| Formula | Symmetry | System | expt. | Theory | Remark | Result |
|---|---|---|---|---|---|---|
| monoclinic Ag1 Ga7 Gd8 O24 | P2_1/c, monoclinic | - | - | r2SCAN meta-GGA | the magnetic order is undecided | largest atomic moment 6.86 μB |
| hexagonal As1 Rh1 Sr1 | P6_3/mmc, hexagonal | - | - | SCAN+rVV10 | - | density of states within about 0.4 eV of the Fermi level 0.742 states/eV per atom |
| spinel MgSc2Se4 | Fd-3m | (100) surface | - | r2SCAN meta-GGA | may be polar | surface energy 0.7 J/m² |
| orthorhombic Pb1 Se1 | Cmcm, orthorhombic | - | Pb1 Se1 (NaCl type, Fm-3m): formation enthalpy = -23.8 kcal/mol, or -0.516 eV/atom (298 K) | rev-vdW-DF2 | - | energy of formation -0.5 eV per atom |
| rhombohedral Li1 P1 Pb1 | R-3m, rhombohedral | - | - | r2SCAN+rVV10 | - | energy above hull 0.0 meV/atom; cohesive energy 3.17 eV/atom; density 5.98 g/cm³; formation energy with spin-orbit coupling -0.371 eV/atom |
| Na3Y2US6 | C2/m | - | - | HSE06 hybrid DFT | - | calculated least direct gap 1.19 eV |
| Ruddlesden–Popper NaPrTiO4 | - | - | - | r2SCAN meta-GGA | - | energy of formation -3.2 eV per atom |
| BaIr2Si2 | I4/mmm | - | - | r2SCAN meta-GGA | - | resistivity times mean free path along worst axis 35.6 ×10⁻¹⁶ Ω m² |
| orthorhombic C2 Co1 Lu1 | Amm2, orthorhombic | - | Debye temperature = 444 K (orthorhombic CeNiC2-type, calorimetric, low temperature specific heat) | optB86b-vdW | - | longitudinal speed of sound 5.84 km/s; transverse speed of sound 3.32 km/s; Debye temperature 485 K |
| trigonal Bi1 O6 Ru2 | P-31m, trigonal | neutral v_O center, 27-atom simulation cell | - | HISS | - | density of states within about 0.4 eV of the Fermi level 0.242 states/eV per atom |
| Zr2Ru | Cmcm | 99Ru Mössbauer spectrum | - | r2SCAN meta-GGA | - | isomer shift against Ru metal (Ru) -0.02 mm/s; quadrupole coupling (Ru) -0.26 mm/s; field gradient Vzz (Ru) -3.38 ×10²¹ V/m²; field gradient's asymmetry (Ru) 0.14 |
| trigonal As2 Cs1 O8 Pu1 | P-3, trigonal | - | - | r2SCAN meta-GGA | - | volume 19 Å³ per atom |
| orthorhombic Al1 Pd14 Pt1 | Amm2, orthorhombic | - | - | r2SCAN meta-GGA | - | sizes of spin moments (with spin-orbit coupling, Pt) 0.21 μB; net spin moment (with spin-orbit coupling) 3.09 μB per formula unit |
| L12 PtNi3 | Pm-3m, cubic | ε_biax = -1% in the (111) plane | unstrained PtNi3 (Cu3Au type (L1_2), ordered, Pm-3m): saturation moment per atom = 0.38 μB (annealed, ordered; extrapolated to 0 K) | DFT-LDA | doubtful | net moment 0.5 μB per atom |
| monoclinic Hg1 I6 Ti2 | C2/m, monoclinic | - | - | r2SCAN+U+rVV10 | - | sizes of spin moments (with spin-orbit coupling, Ti) 0.97 μB; net spin moment (with spin-orbit coupling) 2.01 μB per formula unit |
| SbSeBr | Pnma | - | - | HSE06+D3 | - | volume 27 Å³ per atom |